According to DFT-r2SCAN, AlB₂N₂P (space group I4̄m2, No. 119) has a volume of 9.4 Å³/atom. At the r2SCAN+rVV10 level, Lu₅PtTe₄ (space group R3̄m, No. 166) shows a volume of 26.5 Å³/atom. In the lab, ZnO (P63mc) shows a volume of 11.90 Å³/atom (293 K, diffraction). According to MACE-MPA-0 (machine-learned potential), wurtzite ZnO (space group P6₃mc, No. 186) has a volume of 12.4 Å³/atom. At the PBE+D3(BJ) level, B₃PN₂ (space group Imm2, No. 44) shows a volume of 7.7 Å³/atom.